Simulation summary

1. Al₂Y₂GeSi (Amm2): r²SCAN interband ε2 (3 eV) 18, interband ε2 (5 eV) 9.4
2. amorphous Si2N2O, C on Si's site, mean over sites: r²SCAN (remark: the same calculation in HSE06 failed its lab check in oxides; a learned potential made the glass) transition level above valence band (+1/0) 0.09 eV, transition level above valence band (0/-1) 2.74 eV, transition level above valence band (-1/-2) 2.06 eV, transition level above valence band (0/-2) 2.40 eV
3. CsHgPuSe3 (Cmcm): r²SCAN+rVV10 electron density of states mass 4.9 m_e, effective density of conduction states at 300 K 2.7e+20 per cm³, distance to the next conduction band of its spin 0.03 eV, distance to the conduction bottom of the other spin 0.22 eV, hole mass 1.2 m_e, hole density of states mass 0.93 m_e
4. Ce₂CsBr₇ (Pnma): r²SCAN+U energy above hull 0.0 meV/atom, density 4.31 g/cm³
5. V(SO₄)₂ (vanadium(IV) sulfate) (C2/m): r²SCAN+U+rVV10 highest phonon frequency 1416 cm-1, highest longitudinal phonon frequency at gamma 1415 cm-1, mean phonon frequency 519 cm-1, Debye temperature of the mean phonon frequency 995 K, widest phonon gap 200 cm-1, zero point energy 96.5 meV/atom
6. Au₂RuY₅ (Pbam): r²SCAN states at Fermi level with spin-orbit coupling 0.73 per eV per atom
7. Al₂GaAg (C2/c): r²SCAN permittivity at 633 nm (ε1) -27, permittivity at 633 nm (ε2) 28
8. Zn₂MgSe₃ (Imm2), temperature: 300: r²SCAN lattice thermal conductivity along c at 300 K by the Boltzmann equation in r2SCAN 13.02 W/(m K) [measured: Zn2MgSe3 (alloy, P63mc): thermal conductivity 2.287 W/(m K) (295 K, photopyroelectric calorimetry)]
9. Rh₆ZrSi₄ (P6̄m2): r²SCAN reflectance (450 nm) 50 %, reflectance (550 nm) 50 %, reflectance (633 nm) 51 %, reflectance (650 nm) 52 %
10. Y4Ti3O12 (P-1): r²SCAN elastic constant (C11) 224 GPa, elastic constant (C12) 112 GPa, elastic constant (C13) 97.1 GPa, elastic constant (C22) 239 GPa, elastic constant (C23) 101 GPa, elastic constant (C33) 200 GPa
11. orthorhombic magnesium silicon nitride (Pna2₁), biaxial ε∥ = +2.25%, (100) plane: HSE06+BSE refractive index at 589 nm with excitons 2.165
12. Cs₂AgC₂O₆ (C2/m): HSE06 calculated least direct gap 1.82 eV
13. Ag₃SbO₄ (P4₁22), conduction-band electrons: r²SCAN+SOC (remark: The undoped crystal's own electrons and holes change the coefficient by 10 μV/K or more up to 10¹⁸ per cm³ at 300 K, up to 10¹⁹ at 600 K and up to 10¹⁹ at 900 K, and the second set's often at heavier doping and lower temperature too. Those values hang on the gap, and on giving electrons and holes the same relaxation time. r2SCAN usually makes a gap too narrow. HSE06 gives these bands a gap of 1.04 eV) highest power factor over relaxation time (300 K) 2.6 ×10¹⁰ W/(m K² s), highest power factor over relaxation time (600 K) 7.2 ×10¹⁰ W/(m K² s), highest power factor over relaxation time (900 K) 13 ×10¹⁰ W/(m K² s)
14. Ga₅Ru₆Cr (Immm): r²SCAN volume 13.5 Å³ per atom
15. Ni₄BC (P4/mmm): GGA-PBEsol density of states within about 0.2 eV of the Fermi level 0.254 states/eV per atom
16. NbPtSi on 6H-SiC (0001): r²SCAN with HSE06 band edges (remark: this method failed its lab check) electron barrier 1.31 eV, hole barrier 1.60 eV
17. F4̄3m GaSb (110)/F4̄3m InAs (110) interface: HSE06 (remark: this method missed its lab check) conduction offset (film less substrate) 0.97 eV [measured: the interface of InAs with GaSb: conduction band offset 0.88 eV (GaSb's edge is the higher, 300 K)]
18. ScB₉N (R3̄m): r²SCAN interband ε2 (3 eV) 3.9, interband ε2 (5 eV) 7.5
19. SiNH₆F (R3m), at 0.5 GPa: B3PW91 calculated band gap 7.06 eV
20. ZnNiPtSc (F222): HISS density of states within about 0.4 eV of the Fermi level 0.287 states/eV per atom
21. HfZr2PdNi3Sb4 (Pm): r²SCAN volume 19.3 Å³ per atom
22. Pm3̄m LaPb₃ (100) on top of Fm3̄m AgCl (100): r²SCAN+rVV10 (remark: this method failed a lab check: work of separation) work of separation 1.22 J/m²
23. Cd₂Zn₂SeS₃ (P1): PET-OMAD-S+D3(BJ) (machine-learned potential) shear modulus (Hill average) 24.19 GPa, Young's modulus (Hill average) 64.67 GPa, Poisson's ratio (Hill average) 0.337, longitudinal speed of sound in a polycrystal 4.334 km/s, transverse speed of sound in a polycrystal 2.151 km/s, elastic Debye temperature 260.2 K
24. Ir₂RhMn (P4/mmm): r²SCAN nearest neighbours (Mn–Ir) 2.69 Å, nearest neighbours (Rh–Ir) 2.69 Å
25. Al₃InN₄ (R3m): r²SCAN net moment 0.00 μB per atom
26. Sr6Rh2Ag (P-31m): r²SCAN interband ε2 (0.5 eV) 34, interband ε2 (0.75 eV) 32, interband ε2 (1 eV) 32, interband ε2 (1.25 eV) 19, interband ε2 (1.5 eV) 15, interband ε2 (2 eV) 9.7
27. GaY₃Te₂ (Immm): r²SCAN+rVV10 shear modulus 36.6 GPa, Young's modulus 91.9 GPa, Poisson ratio 0.26, density 5.84 g/cm³, hydrostatic bulk modulus 62.5 GPa, universal anisotropy index 1.6
28. Si3Ge2Sn (I-4m2), +2.4% uniaxial strain along [001]: B3LYP calculated band gap 1.34 eV
29. CsC4O3SF9 (P21): r²SCAN+rVV10 highest phonon frequency 1338 cm-1, highest longitudinal phonon frequency at gamma 1338 cm-1, mean phonon frequency 531 cm-1, Debye temperature of the mean phonon frequency 1018 K, widest phonon gap 205 cm-1, zero point energy 98.7 meV/atom
30. BeSO4 (I-4): r²SCAN (remark: without LO-TO splitting) top optical phonon 1136 cm⁻¹
31. CaBaSb₄ (Pm): r²SCAN+rVV10 states at Fermi level with spin-orbit coupling 0.05 per eV per atom
32. Cr4InGaN2 (P-6m2): r²SCAN elastic constant (C11) 259 GPa, elastic constant (C12) 74.9 GPa, elastic constant (C13) 73.7 GPa, elastic constant (C33) 276 GPa, elastic constant (C44) 105 GPa